Computed values

When orthorhombic MgAu2 (Cmcm) is calculated with r2SCAN, the mean atomic volume is 17.4 Å^3/atom.
When tetragonal LaPt3B (P4mm) is calculated with r2SCAN, the mean atomic volume is 16.8 Å^3/atom.
When B2 YCu is calculated with AM05, the mean atomic volume is 19.7 Å^3/atom.
We ran r2SCAN+rVV10 on tetragonal Rb2LiAgPo2 (P-4m2) and found that its mean atomic volume is 34.2 Å^3/atom.
When BaMn5O6 (P31m) is calculated with r2SCAN+U, the mean atomic volume is 14.7 Å^3/atom.
We ran r2SCAN on orthorhombic AuBiAs6P8 (Pnma) and found that its mean atomic volume is 24.4 Å^3/atom.
When tetragonal LiYScCu2 (P4_2/mnm) (no spin) is calculated with r2SCAN, the mean atomic volume is 19.4 Å^3/atom.
When α-aluminum (-1% biaxial strain in the (110) plane) is calculated with MEAM (force field), the mean atomic volume is 16.4 Å^3/atom. In experiments on unstrained Al (Fm-3m), the volume is 16.60 Å³/atom (diffraction).
We ran PBE on trigonal platinum dioxide (PtO2) (P-3m1) and found that its mean atomic volume is 14.7 Å^3/atom.
When zinc-blende InP (F-43m) (-1.5% biaxial strain in the (001) plane) is calculated with PET-OMat-S+D3(BJ) (machine-learned potential), the mean atomic volume is 25.2 Å^3/atom. As measured, unstrained InP (F-43m) has a volume of 25.27 Å³/atom (diffraction).
We ran PBEsol on cubic LiMgAs (F-43m) (at 20 GPa) and found that its mean atomic volume is 15.2 Å^3/atom.
We ran PBEsol on KScTe2 (R-3m) and found that its mean atomic volume is 31.4 Å^3/atom.